U₃Sb₂As₃ in P2₁/m was studied in r²SCAN+rVV10, where its volumetric mass density equals 9.92 g cm⁻³, its formation energy with respect to competing phases equals 8 meV/atom, its atomization energy per atom equals 4.95 eV per atom and its density of states at the Fermi level equals 0.44 per eV per atom.
LaAc3 in Pm-3m was studied in PBE, where its volumetric mass density equals 7.87 g cm⁻³, its atomization energy per atom equals 3.81 eV per atom and its density of states at the Fermi level equals 2.12 per eV per atom.
CrNpO₆ in P4₂/m was studied in r²SCAN+U, where its volumetric mass density equals 4.59 g cm⁻³ and its formation energy with respect to competing phases equals -17 meV/atom.
Na₃FeOCl₄ in P2₁/m was studied in r²SCAN+U, where its volumetric mass density equals 2.33 g cm⁻³ and its formation energy with respect to competing phases equals 78 meV/atom.
Within r²SCAN+U, Rb₃CoF₆ in Immm is found to have a volumetric mass density of 3.85 g cm⁻³.
hexagonal-diamond Ge in P6₃/mmc was studied in PBEsol, where its volumetric mass density equals 5.300 g cm⁻³, its mean distance to the closest neighbouring atom equals 2.451 Å, its lattice constant a equals 3.996 Å, its lattice parameter c equals 6.582 Å and its mean Ge-site bond distance (CN = 4) equals 2.454 Å. Experimentally, Ge (Fd-3m) has a density of 5.33 g/cm³ (300 K). Experimentally, Ge (P63/mmc) has a = 3.986, c = 6.577 Å (nanostructure, synchrotron X-ray diffraction).
perovskite KMgH₃ was studied in r²SCAN+rVV10, where its volumetric mass density equals 1.75 g cm⁻³, its formation energy with respect to competing phases equals -19 meV/atom and its atomization energy per atom equals 2.33 eV per atom.
Within r²SCAN+rVV10, TlVCl₂F in Cmcm is found to have a volumetric mass density of 5.31 g cm⁻³, a formation energy with respect to competing phases of 47 meV/atom and an atomization energy per atom of 4.06 eV per atom.